At the HSE06 level, LiPuClF4 (C2/m) shows a calculated VBM–CBM gap of 2.85 eV.
At the HSE06 level, KY(NH2)4 (C2/c) shows a calculated VBM–CBM gap of 4.25 eV.
According to PBEsol, V5Cr4Ni (P4/mmm) has a calculated VBM–CBM gap of 0.00 eV.
According to GW (G0W0 from HSE06), FePS (P21/c) has a calculated VBM–CBM gap of 1.33 eV. Experimentally, it has a band gap of 0.25 eV (arsenopyrite type, ceramic, thermal gap, from resistivity above 500 K, resistivity vs temperature).
According to HSE06, ordered CdSnS1.5Se0.5 (R-3m) has a calculated VBM–CBM gap of 0.51 eV.
At the HSE06+D3 level, chalcopyrite silver aluminum telluride shows a calculated VBM–CBM gap of 2.31 eV. Experimentally, it has a band gap of 2.27 eV (300 K, room-temperature measurement quoted from Tell et al.).
At the r2SCAN level, LiB13C2 (Imma) shows a calculated VBM–CBM gap of 2.80 eV.
At the HSE06 level, ordered Y2As0.5Sb0.5Bi (P2/m) shows a calculated VBM–CBM gap of 0.00 eV.